Computed values

In the lab, Ag3SbS3 (pyrargyrite, R3c) shows a heat capacity of 172 J/(mol K) (323 K). When pyrostilpnite (silver orthothioantimonite) (Ag3SbS3) is calculated with DFT (r2SCAN), the isochoric heat capacity C_V at T = 50 K is 78.4 J/(mol K), the isochoric heat capacity C_V at T = 100 K is 119.7 J/(mol K), the isochoric heat capacity C_V at T = 200 K is 154.7 J/(mol K), the isochoric heat capacity C_V at T = 298 K is 164.5 J/(mol K), the isochoric heat capacity C_V at T = 600 K is 172.2 J/(mol K) and the isochoric heat capacity C_V at T = 1000 K is 173.6 J/(mol K).

When Ni3Ga (Pm-3m) is measured, the Sommerfeld coefficient is 24 mJ/(mol K²) (Cu3Au type). We ran r2SCAN+DMFT at 600 K with a fixed double counting on gamma′-Ni3Ga and found that its minimum of the magnetic-ion character at the VBM and at the CBM (DMFT, 0 if gapless or if the gap is set by a wide band) is 0.00 % and its electronic heat capacity coefficient by DMFT is 19.80 mJ/(mol K²).

When tetragonal Zr2TiAg intermetallic (P42/mmc, No. 131) is calculated with PBEsol+DMFT, the Sommerfeld coefficient γ is 17.232 mJ/(mol K²).

We ran DFT (PBEsol) on orthorhombic In3PAs2 (Imm2, No. 44) and found that its lowest Γ-point phonon frequency excluding acoustic modes (imaginary reported as negative) is 48.37 cm-1, its average linear CTE at 300 K is 4.888 ×10⁻⁶ K⁻¹, its overall Grueneisen parameter (T = 300 K) is 0.606, its heat capacity at constant pressure (300 K) is 140.88 J/(mol K) and its entropy at 298.15 K is 221.58 J/(mol K).

When tetragonal LaCoGa3 intermetallic (I4mm, No. 107) is calculated with DFT (r2SCAN), the distance to the convex hull is 66 meV/atom, the crystal binding energy relative to isolated atoms is 3.94 eV/atom, the electronic DOS g(E_F) is 0.32 per eV per atom, the bare linear specific-heat coefficient γ_b is 3.80 mJ/(mol K²) and the theoretical density is 7.13 g/cm3.

Experimentally, unstrained NiSe2 (Pa-3) has a Sommerfeld coefficient of 8.49 mJ/(mol K²) (by heat capacity). When trigonal NiSe2 (nickel diselenide) (P-3m1, No. 164) ((0001) biaxial strain, ε = +1.2%) is calculated with PBEsol+DMFT, the Sommerfeld coefficient γ is 3.615 mJ/(mol K²).

When orthorhombic CrFeCo2 intermetallic (Imm2, No. 44) is calculated with DFT (r2SCAN), the distance to the convex hull is 232 meV/atom, the crystal binding energy relative to isolated atoms is 4.28 eV/atom, the electronic DOS g(E_F) is 0.64 per eV per atom, the bare linear specific-heat coefficient γ_b is 6.04 mJ/(mol K²) and the theoretical density is 8.07 g/cm3.

When tetragonal Ni4InSn6 intermetallic (I-42m, No. 121) is calculated with PBEsol+DMFT, the Sommerfeld coefficient γ is 12.50 mJ/(mol K²).

When monoclinic Pt4CuSn intermetallic (C2/m, No. 12) is calculated with DFT (r2SCAN), the distance to the convex hull is 90 meV/atom, the crystal binding energy relative to isolated atoms is 5.21 eV/atom, the electronic DOS g(E_F) is 0.41 per eV per atom, the bare linear specific-heat coefficient γ_b is 5.88 mJ/(mol K²), the theoretical density is 17.1 g/cm3 and the E_form (SOC) is -0.201 eV/atom.

When rhombohedral Pr3Pt4 intermetallic (R-3, No. 148) is calculated with DFT (r2SCAN) (remark: 4f levels left out), the distance to the convex hull is 17 meV/atom, the electronic DOS g(E_F) is 0.44 per eV per atom, the bare linear specific-heat coefficient γ_b is 7.28 mJ/(mol K²), the theoretical density is 12.51 g/cm3 and the E_form (SOC) is -1.125 eV/atom.

When SrZn2P2 (P-3m1) is calculated with PET-OMAD-S (machine-learned potential), the lowest Γ-point phonon frequency excluding acoustic modes (imaginary reported as negative) is 86.93 cm-1, the average linear CTE at 300 K is 11.66 ×10⁻⁶ K⁻¹, the linear thermal expansivity normal to the c-axis at 300 K is 16.50 ×10⁻⁶ K⁻¹, the α_c at 300 K is 1.988 ×10⁻⁶ K⁻¹, the overall Grueneisen parameter (T = 300 K) is 1.236 and the heat capacity at constant pressure (300 K) is 117.05 J/(mol K).

We ran DFT (r2SCAN) on cubic Ag2PdSn intermetallic (F-43m, No. 216) and found that its distance to the convex hull is 99 meV/atom, its crystal binding energy relative to isolated atoms is 3.43 eV/atom, its electronic DOS g(E_F) is 0.31 per eV per atom, its bare linear specific-heat coefficient γ_b is 2.96 mJ/(mol K²), its theoretical density is 10.35 g/cm3 and its E_form (SOC) is -0.149 eV/atom.

When monoclinic magnesium manganese telluride Mg2MnTe3 (Cc, No. 9) is calculated with r2SCAN+rVV10, the phonon entropy S_ph(50 K) is 43.8 J/(mol K), the phonon entropy S_ph(100 K) is 99.0 J/(mol K), the phonon entropy S_ph(200 K) is 181.2 J/(mol K), the phonon entropy S_ph(298 K) is 236.4 J/(mol K), the phonon entropy S_ph(600 K) is 337.8 J/(mol K) and the phonon entropy S_ph(1000 K) is 413.4 J/(mol K).

We ran DFT (r2SCAN) on tetragonal Nb2MoRu intermetallic (P4/mmm, No. 123) and found that its lowest Γ-point phonon frequency excluding acoustic modes (imaginary reported as negative) is 148.8 cm-1, its average linear CTE at 300 K is 5.559 ×10⁻⁶ K⁻¹, its linear thermal expansivity normal to the c-axis at 300 K is 5.123 ×10⁻⁶ K⁻¹, its α_c at 300 K is 6.430 ×10⁻⁶ K⁻¹, its overall Grueneisen parameter (T = 300 K) is 1.667 and its heat capacity at constant pressure (300 K) is 95.00 J/(mol K).

When rhombohedral yttrium scandium aluminum sulfide YSc2AlS6 (R3, No. 146) is calculated with DFT (r2SCAN), the isochoric heat capacity C_V at T = 50 K is 42 J/(mol K), the isochoric heat capacity C_V at T = 100 K is 121 J/(mol K), the isochoric heat capacity C_V at T = 200 K is 200 J/(mol K), the isochoric heat capacity C_V at T = 298 K is 225 J/(mol K), the isochoric heat capacity C_V at T = 600 K is 243 J/(mol K) and the isochoric heat capacity C_V at T = 1000 K is 247 J/(mol K).

We ran DFT (r2SCAN) on orthorhombic strontium magnesium silicide SrMgSi (Pnma, No. 62) and found that its isochoric heat capacity C_V at T = 50 K is 18.6 J/(mol K), its isochoric heat capacity C_V at T = 100 K is 45.0 J/(mol K), its isochoric heat capacity C_V at T = 200 K is 64.5 J/(mol K), its isochoric heat capacity C_V at T = 298 K is 69.9 J/(mol K), its isochoric heat capacity C_V at T = 600 K is 73.5 J/(mol K) and its isochoric heat capacity C_V at T = 1000 K is 74.4 J/(mol K).

When MnAlSi (I4mm) is calculated with DFT (r2SCAN), the isochoric heat capacity C_V at T = 50 K is 3.0 J/(mol K), the isochoric heat capacity C_V at T = 100 K is 19.8 J/(mol K), the isochoric heat capacity C_V at T = 200 K is 48.9 J/(mol K), the isochoric heat capacity C_V at T = 298 K is 60.9 J/(mol K), the isochoric heat capacity C_V at T = 600 K is 71.1 J/(mol K) and the isochoric heat capacity C_V at T = 1000 K is 73.5 J/(mol K).

When trigonal palladium iridium telluride Pd2IrTe6 (P-31m, No. 162) is calculated with r2SCAN+rVV10, the distance to the convex hull is 0.0 meV/atom, the crystal binding energy relative to isolated atoms is 3.85 eV/atom, the electronic DOS g(E_F) is 0.31 per eV per atom, the bare linear specific-heat coefficient γ_b is 6.66 mJ/(mol K²), the theoretical density is 8.83 g/cm3 and the E_form (SOC) is -0.343 eV/atom.

We ran PBEsol+DMFT at 600 K with a fixed double counting on Ti5Mn3C (P4/mmm) (double counting: fixed, bands: pbesol, kelvin: 600) and found that its minimum of the magnetic-ion character at the VBM and at the CBM (DMFT, 0 if gapless or if the gap is set by a wide band) is 0.00 % and its electronic heat capacity coefficient by DMFT is 20.7 mJ/(mol K²).

When monoclinic Sr3NiZn3 intermetallic (C2/m, No. 12) is calculated with DFT (r2SCAN), the distance to the convex hull is 35 meV/atom, the crystal binding energy relative to isolated atoms is 2.23 eV/atom, the electronic DOS g(E_F) is 0.68 per eV per atom, the bare linear specific-heat coefficient γ_b is 11.27 mJ/(mol K²) and the theoretical density is 4.59 g/cm3.

When cubic magnesium platinum gold antimonide Mg4Pt3AuSb4 (P-43m, No. 215) is calculated with PET-OMAD-S (machine-learned potential), the average linear CTE at 300 K is 12.77 ×10⁻⁶ K⁻¹, the overall Grueneisen parameter (T = 300 K) is 1.810, the heat capacity at constant pressure (300 K) is 290.8 J/(mol K) and the entropy at 298.15 K is 443.4 J/(mol K).

We ran PET-OMAD-S (machine-learned potential) on tetragonal WPt3 intermetallic (P4/mmm, No. 123) and found that its lowest Γ-point phonon frequency excluding acoustic modes (imaginary reported as negative) is 75.14 cm-1, its average linear CTE at 300 K is 7.424 ×10⁻⁶ K⁻¹, its overall Grueneisen parameter (T = 300 K) is 2.323, its heat capacity at constant pressure (300 K) is 97.96 J/(mol K) and its entropy at 298.15 K is 153.64 J/(mol K).

When orthorhombic Zr6SiTe2 (Pnma, No. 62) (element: Te) is calculated with a learned potential, harmonic, on a structure that the potential relaxed and DFT didn't, the upper-to-lower edge frequency ratio of the lowest phonon band gap (machine-learning potential, 1 if no gap) is 1.27, the zero-point energy from a machine-learned potential is 31.5 meV/atom, the harmonic lattice entropy at 298 K from ML force field phonons is 297.0 J/(mol K), the average vibrational frequency of Te from a machine-learning potential is 146 cm-1 and the rms displacement of Te along one axis at 298 K from a machine-learned potential is 0.071 Å.

When orthorhombic LaPt2Cu3 intermetallic (Cmmm, No. 65) is calculated with DFT (r2SCAN), the distance to the convex hull is 0.0 meV/atom, the crystal binding energy relative to isolated atoms is 5.13 eV/atom, the electronic DOS g(E_F) is 0.32 per eV per atom, the bare linear specific-heat coefficient γ_b is 4.56 mJ/(mol K²), the theoretical density is 12.06 g/cm3 and the E_form (SOC) is -0.618 eV/atom.